First-principles data

Task: estimate the GGA-PBEsol result for ZnAl3 (No. 187).
Answer: calculated bandgap 0.00 eV

Q: What does HSE give for BaLa3Mn4O12 (Pmm2)?
A: The calculated bandgap is 0.00 eV.

Task: estimate the HSE result for C26H36Al2Cl6N2 (P-1).
Answer: calculated bandgap 1.91 eV

Task: estimate the HSE result for BaIn2Se4 (No. 97).
Answer: calculated bandgap 2.86 eV
In experiments on BaIn2Se4 (Fddd), the band gap is 2.62 eV (single crystal, 11 K, optical energy gap).

Q: What does HSE give for ceria (cerium dioxide) (No. 225) (+1.5% [001]/[110] shear strain)?
A: The calculated bandgap is 3.50 eV.
Measurements on unstrained CeO2 (fluorite, Fm-3m) find a band gap of 3.2 eV (single crystal, UV-visible absorption).

Q: What does HSE12s give for silicon ditelluride (No. 72)?
A: The calculated bandgap is 0.75 eV.

Q: What does HSE give for Ag2TaV2Se6 (No. 12)?
A: The calculated bandgap is 0.78 eV.

Task: estimate the HSE result for NiAgTe (No. 129) (with the lattice vectors of NiCuTe).
Answer: calculated bandgap 0.00 eV

Task: estimate the r2SCAN+rVV10 result for AcS2 (No. 14).
Answer: calculated bandgap 1.24 eV

Q: What does r²SCAN give for Ba3YIr2O9 (No. 164)?
A: The calculated bandgap is 0.00 eV.

Q: What does r²SCAN give for BeGaAlSe4 (No. 82)?
A: The calculated bandgap is 2.34 eV.

Q: What does HSE give for Au4Ag3 (No. 139)?
A: The calculated bandgap is 0.00 eV.

Q: What does HSE give for Y2Ti3O9 (No. 62)?
A: The calculated bandgap is 3.93 eV.

Q: What does PBE0 give for thortveitite-type yttrium pyrosilicate?
A: The calculated bandgap is 7.37 eV.

Q: What does r2SCANh give for SiBi4Te7 (P-3m1)?
A: The calculated bandgap is 1.10 eV.

Task: estimate the HSE result for Cu2CdSiSe4 (Pmn21).
Answer: calculated bandgap 1.58 eV

Q: What does r2SCAN0 give for Pb2Sn2Se2TeS (No. 8) (-1.6% strain applied along the [010] axis) (remark: doubtful: the cells may differ in a second way, such as a distortion that only some of them made, so their differences needn't come from the stated change)?
A: The calculated bandgap is 1.39 eV.

Q: What does r²SCAN give for La2Cu3Ga5 (No. 115)?
A: The calculated bandgap is 0.00 eV.

Task: estimate the r²SCAN result for AgUS3 (No. 161).
Answer: calculated bandgap 0.62 eV

Q: What does HSE03 give for CaAlBr6 (Fm-3m)?
A: The calculated bandgap is 0.00 eV.

Q: What does GGA-PBEsol give for LaPdSb (No. 216)?
A: The calculated bandgap is 0.38 eV.

Task: estimate the HSE12s result for BeZnS2 (No. 122).
Answer: calculated bandgap 4.19 eV

Task: estimate the r²SCAN result for TaCo3 (R-3m).
Answer: calculated bandgap 0.00 eV

Task: estimate the HSE result for nickel gallium sulfide (No. 164).
Answer: calculated bandgap 2.09 eV
In the lab, it shows a band gap of 1.6 eV (0 K, indirect absorption edge against temperature).

Task: estimate the HSE result for Cs6HBr5 (No. 12).
Answer: calculated bandgap 4.16 eV

Q: What does HSE give for CaB4S7 (No. 31)?
A: The calculated bandgap is 3.77 eV.

Task: estimate the HSE result for CuZn2GaSe4 (No. 160).
Answer: calculated bandgap 0.00 eV

Task: estimate the HSE result for Cs2CaCrBr6 (No. 12).
Answer: calculated bandgap 2.89 eV

Task: estimate the r²SCAN result for Y2FeB6 (No. 55).
Answer: calculated bandgap 0.00 eV

Q: What does HSE give for K2ZnCoF6 (No. 123)?
A: The calculated bandgap is 5.11 eV.

Q: What does GGA-PBEsol give for Ti3Mo (No. 71)?
A: The calculated bandgap is 0.00 eV.

Task: estimate the HISS result for the (010) surface plane of La6CO5 (No. 12) (slab thickness = 16.4 Å).
Answer: calculated bandgap 0.00 eV